crystal, symmetry, case, functional, remark, result, experiment
TiMnIrGe, F-43m, -, HISS, -, theoretical smallest direct gap 2.718 eV, -
Cu2GaAlTe4, I-42m, -, HSE06, -, theoretical smallest direct gap 1.116 eV, "Cu2GaAlTe4 (alloy, I-42d): band gap 1.42 eV (nanostructure)"
RbK5P2, P3m1, -1.5% biaxial strain in the (0001) plane, LDA, -, theoretical smallest direct gap 0.401 eV, -
Cd4SSe3, Pm, -, r2SCANh, -, theoretical smallest direct gap 1.714 eV, -
Li2Ta2SeTe3, P3m1, -, DD-r2SCANH, -, theoretical smallest direct gap 1.300 eV, -
Cs4AuAgAs2, C2/m, -, evGW@r2SCAN, -, theoretical smallest direct gap 1.993 eV, -
Sc2ZnSnO6, R3, uniaxial [0001] strain of +2%, HSE06, -, theoretical smallest direct gap 4.797 eV, -
Y2S2Te, P-3m1, -, TASK, -, theoretical smallest direct gap 3.056 eV, -
ordered Rb0.5K0.5O, C2/c, -, HSE06, -, theoretical smallest direct gap 3.725 eV, -
ZnSn3O4, I4mm, -, rVV10, -, theoretical smallest direct gap 1.974 eV, -
Cs2HgSnSe4, I-4, -, HSE06, -, theoretical smallest direct gap 1.766 eV, -
magnesium metasilicate post-perovskite, -, -, HSE06, -, theoretical smallest direct gap 7.036 eV; median energy of the optical transitions 15.54 eV, "MgSiO3 (enstatite, Pbca): band gap 8.8 eV (300 K, normal-incidence specular reflectance)"
PbC2O4 (lead oxalate), C2/c, keeping the SnC2O4 lattice, HSE06, -, theoretical smallest direct gap 4.394 eV, -
Sb2S2Se, R-3m, at a pressure of 3 GPa, r2SCAN+D3(BJ), -, theoretical smallest direct gap 0.366 eV, "Sb2S2Se (alloy, Pnma): band gap 1.42 eV (film, optical transmission)"
Cd5Hg2Te7, R3m, -, HSE06, -, theoretical smallest direct gap 0.815 eV, -
W4S2Te3Se3, Pm, -, HSE06, -, theoretical smallest direct gap 1.535 eV, -
Mg2ZnO3, Immm, -, MGGAC, -, theoretical smallest direct gap 4.692 eV, -
NaCNS, Pbcm, -, HSE06@PBE, -, theoretical smallest direct gap 5.384 eV, -
YScInN3(100) surface, P4/nmm, t_film = 8.3 Å, HSE06, -, theoretical smallest direct gap 0.584 eV, -
LiInSSe, I212121, "+3% strain along [100], no Poisson relaxation", LMBJ, -, theoretical smallest direct gap 2.990 eV, -
CsBe4Bi3, P4/mmm, -, M06-SX, doubtful: the gap is so narrow that the bands may be crossed or inverted, theoretical smallest direct gap 0.341 eV, -
chalcopyrite-type CuPN2, -, -, r2SCAN, -, theoretical smallest direct gap 2.420 eV, -
Pb2AlTaO6, Pmm2, -, B3LYP, -, theoretical smallest direct gap 2.922 eV, -
SNF3, Pnma, at 4 GPa, HSE06+D3, -, theoretical smallest direct gap 6.423 eV, -
LiSrTlCl6, P312, -, LDA, -, theoretical smallest direct gap 1.762 eV, -
BiSeCl, P21/m, -, HSE06+D3(BJ), -, theoretical smallest direct gap 2.179 eV, -
Cu2InGaSe4, I-4, uniaxial [110] strain of -1%, HSE06, -, theoretical smallest direct gap 1.069 eV, -
Ge2PbS3, P-3m1, -, HSE06, -, theoretical smallest direct gap 0.276 eV, -
SnAlF5, Immm, -, HSE06, -, theoretical smallest direct gap 5.376 eV; median energy of the optical transitions 9.608 eV, -
Sr2NH (strontium nitride hydride), P-3m1, -, PBEsol+SOC, -, theoretical smallest direct gap 1.732 eV, -
K2RbOBr, P4/mmm, -, r2SCAN, -, theoretical smallest direct gap 1.063 eV, -
RaIn2H6, R3m, -, r2SCAN, -, theoretical smallest direct gap 2.500 eV, -